Formula; Space group; Case; Functional; Remark; Result; lab value
strontium lanthanum oxide (SrLaO4); Cm, No. 8; (100) plane strained biaxially by +2.25%; r²SCAN; -; "lattice constant a 6.841 Å; lattice constant b 4.186 Å; lattice constant c 6.964 Å; density 4.880 g/cm³; mean distance to the nearest neighbour 2.020 Å; longest distance from O to its first shell of neighbours 2.626 Å"; -
V-Mo-Ir compound VMoIr6; P-6m2, No. 187; copper on the iridium site (site 2 of 2), 8.33% Cu doping; r²SCAN; -; "lattice constant a 5.446 Å; lattice constant c 4.350 Å; mean distance from the doped site to its 12 nearest neighbours 2.704 Å; change in volume per atom -0.713 %"; -
francium palladium hydride (Fr2PdH6); Fm-3m, No. 225; at p = 1 GPa; r²SCAN; -; "lattice constant a 8.973 Å; density 5.135 g/cm³; mean distance to the nearest neighbour 1.984 Å; shortest distance from H to its first shell of neighbours 1.628 Å; longest distance from H to its first shell of neighbours 1.628 Å; change in volume -6.440 %"; -
Sr2CuO3; Immm; +1.2% biaxial strain in the (001) plane; r²SCAN; -; "lattice constant a 3.552 Å; lattice constant b 3.976 Å; lattice constant c 12.49 Å; density 5.397 g/cm³; mean distance to the nearest neighbour 2.124 Å; shortest distance from O to its first shell of neighbours 1.926 Å"; Sr2CuO3 (orthorhombic chain cuprate, Immm): a = 12.72, b = 3.904, c = 3.496 Å (powder X-ray diffraction, on the paper's own axes)
KOH; P21/c; -; GGA-PBEsol; -; "lattice constant a 5.493 Å; lattice constant b 3.938 Å; lattice constant c 7.845 Å; cell angle β 111.11 degrees"; a = 5.947 Å (77 K, neutron powder diffraction, on the paper's own axes)
K3Cr2P3S12; P2_1/c, No. 14; -; HSE06; it relaxed far from the starting structure; "lattice constant a 10.025 Å; lattice constant b 12.767 Å; lattice constant c 19.482 Å; cell angle β 113.54 degrees"; -
Zr2PbGeS6Se2; Cm; at 6 GPa; r2SCAN+D3(BJ); -; "lattice constant a 12.92 Å; lattice constant b 3.619 Å; lattice constant c 10.52 Å; density 5.487 g/cm³; mean distance to the nearest neighbour 2.364 Å; shortest distance from Ge to its first shell of neighbours 2.334 Å"; -
indium zirconium telluride (In4ZrTe4); P-1, No. 2; uniaxial [001] strain of +2%; GGA-PBEsol; -; "lattice constant a 4.220 Å; lattice constant b 7.206 Å; lattice constant c 9.613 Å; density 6.467 g/cm³; mean distance to the nearest neighbour 2.995 Å; shortest distance from In to its first shell of neighbours 3.097 Å"; -
calcium silver bismuth selenide (Ca2AgBiSe4); P2/m, No. 10; -; r²SCAN; -; "lattice constant a 7.186 Å; lattice constant b 4.204 Å; lattice constant c 7.266 Å; density 5.723 g/cm³; mean distance to the nearest neighbour 2.945 Å; β of the conventional cell 109.5 °"; -
Np; P4/nmm, No. 129; (001) plane strained biaxially by +2.4%; r²SCAN; -; "lattice constant a 4.680 Å; lattice constant c 3.396 Å; density 21.17 g/cm³; mean distance to the nearest neighbour 2.558 Å; shortest distance from Np to its first shell of neighbours 2.558 Å; longest distance from Np to its first shell of neighbours 2.558 Å"; "unstrained Np (β (Ad), P4/nmm): a = 4.9, c = 3.39 Å (form stable at 278-540 C); unstrained Np (β, P4/nmm): density = 19.36 g/cm³ (high-temperature phase)"
Ba-Ag-Ga-Al compound Ba2Ag3GaAl4; P-4m2, No. 115; magnesium on the silver site (4-fold site), 8.33% Mg doping; r²SCAN; -; "lattice constant a 4.568 Å; lattice constant c 11.33 Å; mean distance from the doped site to its 4 nearest neighbours 2.835 Å; change in volume per atom 0.736 %"; -
δ-GaSe; -; silicon on the gallium site (site 2 of 4), substituted fraction x = 1/24; r2SCAN+D3(BJ); -; "lattice constant a 3.755 Å; lattice constant c 32.03 Å; mean distance from the doped site to its 4 nearest neighbours 2.374 Å; change in volume per atom -0.446 %"; -
silver vanadium oxide (Ag3VO4); C2/c, No. 15; -; optB88-vdW; -; "lattice constant a 10.151 Å; lattice constant b 5.044 Å; lattice constant c 10.193 Å; cell angle β 115.60 degrees"; a = 10.188, b = 4.975, c = 10.201 Å (single crystal, 153 K, single-crystal X-ray diffraction, on the paper's own axes)
Sc2Se2Te; Immm, No. 71; (100) plane strained biaxially by +1%; r²SCAN; -; "lattice constant a 3.965 Å; lattice constant b 5.430 Å; lattice constant c 12.79 Å; density 4.527 g/cm³; mean distance to the nearest neighbour 2.740 Å; shortest distance from Se to its first shell of neighbours 2.695 Å"; -
Y2C electride; R-3m; -; LDA; -; "lattice constant a 3.524 Å; lattice constant c 18.119 Å"; a = 3.625, c = 17.964 Å (diffraction)
In2Al2AsSb3; P1; -; HSE06; -; "lattice constant a 14.66 Å; lattice constant b 4.399 Å; lattice constant c 7.639 Å; density 4.958 g/cm³; mean distance to the nearest neighbour 2.630 Å; β of the conventional cell 100.1 °"; -
potassium indium sulfide (KInS2); I-4m2, No. 119; -; r²SCAN; -; "lattice constant a 3.876 Å; lattice constant c 13.91 Å; density 3.464 g/cm³; mean distance to the nearest neighbour 2.700 Å"; -
Y-Pd-In compound Y3PdIn5; P-62m, No. 189; uniaxial [1-100] strain of -0.75%; r²SCAN; -; "lattice constant a 7.413 Å; lattice constant c 4.504 Å; density 7.301 g/cm³; mean distance to the nearest neighbour 2.915 Å; shortest distance from Y to its first shell of neighbours 2.994 Å; longest distance from Y to its first shell of neighbours 3.498 Å"; -
sodium boride (NaB15); Imma, No. 74; -; r2SCAN+D4; -; "lattice constant a 5.821 Å; lattice constant b 10.238 Å; lattice constant c 8.401 Å"; a = 5.847, b = 10.298, c = 8.415 Å (diffraction, on the paper's own axes)
sodium antimonide (NaSb); P2_1/c, No. 14; -; optB88-vdW; -; "lattice constant a 6.768 Å; lattice constant b 6.341 Å; lattice constant c 12.459 Å; cell angle β 117.06 degrees"; a = 6.8, b = 6.34, c = 12.48 Å (experimental cell quoted from Crystal Structures 1, on the paper's own axes)
SnGe4Se2Te3; R3m; -; r²SCAN; -; "lattice constant a 4.138 Å; lattice constant c 54.98 Å"; -
B-Ta2O5; C2/c, No. 15; -; r²SCAN; -; "lattice constant a 12.85 Å; lattice constant b 4.873 Å; lattice constant c 5.542 Å; density 8.713 g/cm³; mean distance to the nearest neighbour 1.896 Å; β of the conventional cell 103.8 °"; "a = 12.785, b = 4.854, c = 5.528 Å (X-ray powder diffraction, on the paper's own axes); Ta2O5 (rhombic): density = 8.2 g/cm³"
Ti-Co-Au compound TiCo4Au; F-43m, No. 216; -; r²SCAN; doubtful; lattice constant a 6.728 Å; -
rubidium strontium antimonide (RbSrSb); P4/nmm, No. 129; -; HSE06; -; "lattice constant a 5.674 Å; lattice constant c 8.606 Å; density 3.534 g/cm³; mean distance to the nearest neighbour 3.437 Å; shortest distance between two atoms 3.323 Å"; -
BeCN2; I-42d, No. 122; -; r²SCAN; -; "lattice constant a 7.721 Å; lattice constant c 5.063 Å; density 2.158 g/cm³; mean distance to the nearest neighbour 1.347 Å"; -
iron palladium antimonide (FePd6Sb); P4/mmm, No. 123; (001) plane strained biaxially by -1.5%; GGA-PBEsol; -; "lattice constant a 3.865 Å; lattice constant c 7.952 Å; density 11.41 g/cm³; mean distance to the nearest neighbour 2.715 Å; shortest distance from Fe to its first shell of neighbours 2.709 Å; longest distance from Fe to its first shell of neighbours 2.733 Å"; -
beryllium manganese telluride (BeMn3Te4); P-4m2, No. 115; uniaxial [110] strain of +1.5%; r²SCAN; -; "lattice constant a 4.332 Å; lattice constant c 12.52 Å; density 4.840 g/cm³; mean distance to the nearest neighbour 2.647 Å; shortest distance from Mn to its first shell of neighbours 2.713 Å; longest distance from Mn to its first shell of neighbours 2.732 Å"; -
argyrodite-type Ag7AsS6; -; -; revPBE; -; lattice constant a 10.809 Å; a = 10.475 Å (diffraction)
calcium tantalum tungsten nitride (Ca3Ta3WN8); R-3m, No. 166; carbon on the nitrogen site (6-fold site), substituted fraction x = 1/16; r²SCAN; -; "lattice constant a 6.222 Å; lattice constant c 16.89 Å; mean distance from the doped site to its 6 nearest neighbours 2.290 Å; change in volume per atom 0.882 %"; -
hexagonal close-packed Tm; -; -; GGA-PBE; -; "lattice constant a 3.561 Å; lattice constant c 5.528 Å"; a = 3.54, c = 5.56 Å (hexagonal)
D022 VAl3; I4/mmm, No. 139; cadmium on the vanadium site, substituted fraction x = 1/9; r²SCAN; -; "lattice constant a 3.796 Å; lattice constant c 8.213 Å; mean distance from the doped site to its 12 nearest neighbours 2.834 Å; change in volume per atom 2.432 %"; -
Sr2YO3; P-3m1; P3m1 order with 33% unlike pairs; r²SCAN; -; "lattice constant a 3.526 Å; lattice constant c 8.789 Å; density 5.479 g/cm³; mean distance to the nearest neighbour 2.458 Å"; -